* Mg3Ni5Ga2H3 [P4/mmm], element: H: a learned potential, harmonic, at constant volume, on a structure that the potential relaxed and DFT didn't harmonic heat capacity at 298 K by a learned potential 252 J/(mol K)
* Rh$_6$LiP$_4$ [P$\bar{6}$m2]: a learned potential, harmonic, at constant volume, on a structure that the potential relaxed and DFT didn't harmonic heat capacity at 298 K by a learned potential 245 J/(mol K)
* ordered CaMg$_{0.5}$Cd$_{1.5}$ [P6$_3$/mmc]: a learned potential, harmonic, at constant volume, on a structure that the potential relaxed and DFT didn't harmonic heat capacity at 298 K by a learned potential 72.6 J/(mol K)
* CuS [R-3m]: PET-MAD, harmonic, at constant volume, on a structure that the potential relaxed and DFT didn't harmonic heat capacity at 298 K by a learned potential 45.2 J/(mol K) [expt.: CuS (covellite, P63/mmc): heat capacity 47.53 J/(mol K) (298 K)]
* PbCs$_2$F$_4$ [Aea2]: a learned potential, harmonic, at constant volume, on a structure that the potential relaxed and DFT didn't harmonic heat capacity at 298 K by a learned potential 166.6 J/(mol K)
* Pd$_4$Se [Cmcm]: a learned potential, harmonic, at constant volume, on a structure that the potential relaxed and DFT didn't harmonic heat capacity at 298 K by a learned potential 119.0 J/(mol K) [expt.: Pd4Se (P-421c): heat capacity 32.75 cal/(mol K) (298.15 K, adiabatic calorimetry)]
* LaCaGe$_3$ [Cmcm]: a learned potential, harmonic, at constant volume, on a structure that the potential relaxed and DFT didn't harmonic heat capacity at 298 K by a learned potential 119.5 J/(mol K)
* Hg2MoO4 [C2/c]: a learned potential, harmonic, at constant volume, on a structure that the potential relaxed and DFT didn't harmonic heat capacity at 298 K by a learned potential 140.0 J/(mol K)
* Al(SeO3)Br·6H2O [R3]: a learned potential, harmonic, at constant volume, on a structure that the potential relaxed and DFT didn't harmonic heat capacity at 298 K by a learned potential 302 J/(mol K)
* Be$_{16}$Sc$_6$Si$_7$ [P$\bar{6}$]: a learned potential, harmonic, at constant volume, on a structure that the potential relaxed and DFT didn't harmonic heat capacity at 298 K by a learned potential 534 J/(mol K)
* MoTeO$_6$ [R$\bar{3}$]: a learned potential, harmonic, at constant volume, on a structure that the potential relaxed and DFT didn't harmonic heat capacity at 298 K by a learned potential 144.0 J/(mol K)
* KNaAl2Se4 [I422], element: Na: a learned potential, harmonic, at constant volume, on a structure that the potential relaxed and DFT didn't harmonic heat capacity at 298 K by a learned potential 184.0 J/(mol K)
* KIr2Te2 [I4/mmm], element: Te: a learned potential, harmonic, at constant volume, on a structure that the potential relaxed and DFT didn't harmonic heat capacity at 298 K by a learned potential 120.5 J/(mol K)
* BaAg$_2$O$_4$ [Fmmm]: a learned potential, harmonic, at constant volume, on a structure that the potential relaxed and DFT didn't harmonic heat capacity at 298 K by a learned potential 140.0 J/(mol K)
* PdKNO$_5$ [P3]: a learned potential, harmonic, at constant volume, on a structure that the potential relaxed and DFT didn't harmonic heat capacity at 298 K by a learned potential 135.2 J/(mol K)
* TaHf$_2$Ge$_2$ [P4/mbm], element: Ge: a learned potential, harmonic, at constant volume, on a structure that the potential relaxed and DFT didn't harmonic heat capacity at 298 K by a learned potential 118.0 J/(mol K)
* ammonia gallane (Ga(NH$_3$)H$_3$) [R3m]: a learned potential, harmonic, at constant volume, on a structure that the potential relaxed and DFT didn't harmonic heat capacity at 298 K by a learned potential 87.2 J/(mol K)
* GaIr$_5$Sc$_2$Si$_2$ [P4/mbm], element: Sc: a learned potential, harmonic, at constant volume, on a structure that the potential relaxed and DFT didn't harmonic heat capacity at 298 K by a learned potential 226 J/(mol K)
* RhRuSb$_2$ [P2$_1$/m], element: Sb: a learned potential, harmonic, at constant volume, on a structure that the potential relaxed and DFT didn't harmonic heat capacity at 298 K by a learned potential 94.4 J/(mol K)
* NbMgGe [Pnma], element: Ge: a learned potential, harmonic, at constant volume, on a structure that the potential relaxed and DFT didn't harmonic heat capacity at 298 K by a learned potential 68.1 J/(mol K)
* LaY3I2Cl2O12 [P21212], element: I: a learned potential, harmonic, at constant volume, on a structure that the potential relaxed and DFT didn't harmonic heat capacity at 298 K by a learned potential 380 J/(mol K)
* ZrLuO$_3$F [P2$_1$]: PET-MAD, harmonic, at constant volume, on a structure that the potential relaxed and DFT didn't harmonic heat capacity at 298 K by a learned potential 118.8 J/(mol K)
* Os$_3$YLu$_6$ [P4/mmm], element: Y: a learned potential, harmonic, at constant volume, on a structure that the potential relaxed and DFT didn't harmonic heat capacity at 298 K by a learned potential 243 J/(mol K)
* Pd$_2$BaAs$_2$ [P4/mmm], element: Pd: a learned potential, harmonic, at constant volume, on a structure that the potential relaxed and DFT didn't harmonic heat capacity at 298 K by a learned potential 120.5 J/(mol K) [expt.: heat capacity 124 J/(mol K) (300 K, relaxation calorimetry)]
* Li3Al3Se4S2 [Pna21]: a learned potential, harmonic, at constant volume, on a structure that the potential relaxed and DFT didn't harmonic heat capacity at 298 K by a learned potential 258 J/(mol K)
* Fe$_{17}$Lu$_2$ [R$\bar{3}$m]: PET-OMat, harmonic, at constant volume, on a structure that the potential relaxed and DFT didn't harmonic heat capacity at 298 K by a learned potential 439 J/(mol K)
* Na$_2$FePtO$_5$H [C2/m]: PET-OMat, harmonic, at constant volume, on a structure that the potential relaxed and DFT didn't harmonic heat capacity at 298 K by a learned potential 186 J/(mol K)
* LaI3 [P63/m]: a learned potential, harmonic, at constant volume, on a structure that the potential relaxed and DFT didn't harmonic heat capacity at 298 K by a learned potential 98.0 J/(mol K) [expt.: LaI3 (Cmcm): heat capacity 23.899 cal/(mol K) (298 K)]
* ZrAl$_3$ZnN$_5$ [R3m]: a learned potential, harmonic, at constant volume, on a structure that the potential relaxed and DFT didn't harmonic heat capacity at 298 K by a learned potential 167 J/(mol K)
* GaBiO$_3$ [Pmc2$_1$]: a learned potential, harmonic, at constant volume, on a structure that the potential relaxed and DFT didn't harmonic heat capacity at 298 K by a learned potential 98.5 J/(mol K)
* RuY [Pm$\bar{3}$m]: a learned potential, harmonic, at constant volume, on a structure that the potential relaxed and DFT didn't harmonic heat capacity at 298 K by a learned potential 48.0 J/(mol K)
* Ca$_4$NaB$_3$O$_9$ [P1]: a learned potential, harmonic, at constant volume, on a structure that the potential relaxed and DFT didn't harmonic heat capacity at 298 K by a learned potential 287 J/(mol K)